Calculated properties

crystal	space group	case	theory	result
Al<sub>2</sub>Cr<sub>3</sub>O<sub>12</sub>	Pbcn, #60	pH: 7	a Pourbaix diagram (r²SCAN, with tabulated energies of ions and oxides)	Gibbs free energy relative to the stable Pourbaix phases at 1.23 V and pH 7 0.10 eV per atom; fraction of atoms, not counting oxygen and hydrogen, that pass into solution or the gas phase at pH 7 and a potential of 1.23 V 60 %
FeCo4	I4/m	pH: 7	a Pourbaix diagram (r²SCAN, with tabulated energies of ions and oxides)	Gibbs free energy relative to the stable Pourbaix phases at 1.23 V and pH 7 2.91 eV per atom; fraction of atoms, not counting oxygen and hydrogen, that pass into solution or the gas phase at pH 7 and a potential of 1.23 V 0.00 %; V(O-containing solid products)/V(parent) at pH 7, E = 1.23 V 2.6